Computed values

Calculations on akimotoite (magnesium metasilicate) (MgSiO3) with PET-OMAD-S (machine-learned potential) yield an average linear CTE at room temperature of 6.787 ×10⁻⁶ K⁻¹, an in-plane (⊥ c) coefficient of linear thermal expansion at room temperature of 6.202 ×10⁻⁶ K⁻¹, a CTE ∥ c at room temperature of 7.959 ×10⁻⁶ K⁻¹, an overall Grueneisen parameter (T = 300 K) of 1.311, a heat capacity at constant pressure (300 K) of 81.00 J/(mol K) and a standard entropy at 298.15 K of 55.30 J/(mol K). In experiments on it, the linear thermal expansion coefficient is 8.13 10⁻⁶/K (298 to 876 K, X-ray cell volumes), the linear thermal expansion coefficient is 10 10⁻⁶/K (ilmenite, along c, 298 to 876 K), the heat capacity is 78 J/(mol K) (ilmenite, 300 K) and the standard entropy is 54.013 J/(mol K) (akimotoite, 298 K). In experiments on MgSiO3 (Pbca), the Grüneisen parameter is 1.05 (single crystal, 295 K).
With PBEsol, we obtain for Nb [Im-3m] (at 1.5 GPa) an average linear CTE at room temperature of 6.815 ×10⁻⁶ K⁻¹, an overall Grueneisen parameter (T = 300 K) of 1.607, a heat capacity at constant pressure (300 K) of 25.02 J/(mol K) and a standard entropy at 298.15 K of 35.25 J/(mol K). In experiments on Nb (Im-3m) at ambient pressure, the Grüneisen parameter is 1.7 and the heat capacity is 25.3 J/(mol K) (annealed). In experiments on Nb (bcc, Im-3m) at ambient pressure, the linear thermal expansion coefficient is 7.1 10⁻⁶/K (291 to 373 K) and the standard entropy is 36.4 J/(mol K) (298.15 K).
Calculations on rock-salt TaC [Fm-3m] with PBEsol yield an average linear CTE at room temperature of 5.414 ×10⁻⁶ K⁻¹, an overall Grueneisen parameter (T = 300 K) of 2.007, a heat capacity at constant pressure (300 K) of 37.40 J/(mol K) and a standard entropy at 298.15 K of 41.78 J/(mol K). Experimentally, TaC (Fm-3m) has a linear thermal expansion coefficient of 6.7 10⁻⁶/K (cubic), a heat capacity of 36.6 J/(mol K) (cubic) and a standard entropy of 42.4 J/(mol K) (B1, 298 K).
Calculations on rock-salt lead monotelluride (PbTe) [Fm-3m, no. 225] with PET-OMAD-S (machine-learned potential) yield an average linear CTE at room temperature of 25.32 ×10⁻⁶ K⁻¹, an overall Grueneisen parameter (T = 300 K) of 2.518, a heat capacity at constant pressure (300 K) of 52.22 J/(mol K) and a standard entropy at 298.15 K of 111.02 J/(mol K). As measured, it has a linear thermal expansion coefficient of 19.8 10⁻⁶/K (298 K), a Grüneisen parameter of 2.03 (rocksalt, temperature-independent value, diffraction), a heat capacity of 50.6 J/(mol K) (single crystal) and a standard entropy of 110 J/(mol K) (altaite, 298.15 K).
With PBEsol, we obtain for B4As3N [P-43m] an average linear CTE at room temperature of 4.449 ×10⁻⁶ K⁻¹, an overall Grueneisen parameter (T = 300 K) of 0.965, a heat capacity at constant pressure (300 K) of 129.60 J/(mol K) and a standard entropy at 298.15 K of 107.12 J/(mol K).
Calculations on cubic potassium tantalum oxide (KTaO3) with PBEsol yield an average linear CTE at room temperature of 6.681 ×10⁻⁶ K⁻¹, an overall Grueneisen parameter (T = 300 K) of 1.550, a heat capacity at constant pressure (300 K) of 101.90 J/(mol K) and a standard entropy at 298.15 K of 109.55 J/(mol K). As measured, it has a linear thermal expansion coefficient of 6.7 10⁻⁶/K (cubic perovskite, single crystal), a Grüneisen parameter of 1.4 (cubic perovskite, 298 K) and a heat capacity of 100 J/(mol K) (powder, 303.15 K, differential scanning calorimetry).
With PET-OMAD-S (machine-learned potential), we obtain for rock-salt strontium monosulfide (SrS) [Fm-3m, no. 225] an average linear CTE at room temperature of 14.27 ×10⁻⁶ K⁻¹, an overall Grueneisen parameter (T = 300 K) of 1.494, a heat capacity at constant pressure (300 K) of 48.26 J/(mol K) and a standard entropy at 298.15 K of 68.92 J/(mol K). When it is measured, the linear thermal expansion coefficient is 14 10⁻⁶/K (rock salt, 298 K), the heat capacity is 48.7 J/(mol K) (298.15 K, evaluated compilation) and the standard entropy is 68.2 J/(mol K) (298.15 K, evaluated compilation).
With PET-OMAD-S (machine-learned potential), we obtain for BaZn [Pm-3m, no. 221] an average linear CTE at room temperature of 22.82 ×10⁻⁶ K⁻¹, an overall Grueneisen parameter (T = 300 K) of 1.238, a heat capacity at constant pressure (300 K) of 50.62 J/(mol K) and a standard entropy at 298.15 K of 105.78 J/(mol K).
With PET-OMAD-S (machine-learned potential), we obtain for CdMg2 [Cmcm, no. 63] an average linear CTE at room temperature of 29.69 ×10⁻⁶ K⁻¹, an overall Grueneisen parameter (T = 300 K) of 2.003, a heat capacity at constant pressure (300 K) of 75.21 J/(mol K) and a standard entropy at 298.15 K of 113.25 J/(mol K).
Calculations on fcc calcium metal (Ca) (at a pressure of 1.5 GPa) with PET-OMAD-S (machine-learned potential) yield an average linear CTE at room temperature of 17.51 ×10⁻⁶ K⁻¹, an overall Grueneisen parameter (T = 300 K) of 1.067, a heat capacity at constant pressure (300 K) of 24.58 J/(mol K) and a standard entropy at 298.15 K of 39.75 J/(mol K). When Ca (Fm-3m) at ambient pressure is measured, the Grüneisen parameter is 1.1 (298 K, approximate) and the standard entropy is 41.6 J/(mol K) (298.15 K, evaluated compilation). When Ca (α (A1), Fm-3m) at ambient pressure is measured, the linear thermal expansion coefficient is 22 10⁻⁶/K (273 to 373 K). When Ca (α, fcc, Fm-3m) at ambient pressure is measured, the heat capacity is 25.31 J/(mol K) (298 K).
With PET-OMAD-S (machine-learned potential), we obtain for rutile SnO2 [P42/mnm] an average linear CTE at room temperature of 4.042 ×10⁻⁶ K⁻¹, an overall Grueneisen parameter (T = 300 K) of 0.842, a heat capacity at constant pressure (300 K) of 56.88 J/(mol K) and a standard entropy at 298.15 K of 55.95 J/(mol K). As measured, SnO2 (P42/mnm) has a linear thermal expansion coefficient of 3.4 10⁻⁶/K (300 K, average over axes), a Grüneisen parameter of 0.892 (rutile, 298 K, thermodynamic, from measured expansion, bulk modulus and heat capacity), a heat capacity of 52.59 J/(mol K) (298.15 K, evaluated compilation) and a standard entropy of 49 J/(mol K) (tetragonal, 298.15 K).
With PBEsol, we obtain for ZnTe (zinc telluride) [F-43m, no. 216] an average linear CTE at room temperature of 8.098 ×10⁻⁶ K⁻¹, an overall Grueneisen parameter (T = 300 K) of 0.859, a heat capacity at constant pressure (300 K) of 48.38 J/(mol K) and a standard entropy at 298.15 K of 81.84 J/(mol K). When it is measured, the linear thermal expansion coefficient is 8.19 10⁻⁶/K (sphalerite, 300 K), the Grüneisen parameter is 0.07 (zincblende, low-temperature limit, from thermal expansion), the heat capacity is 51 J/(mol K) (sphalerite, 298 K) and the standard entropy is 18.68 cal/(mol K) (zincblende, 298 K).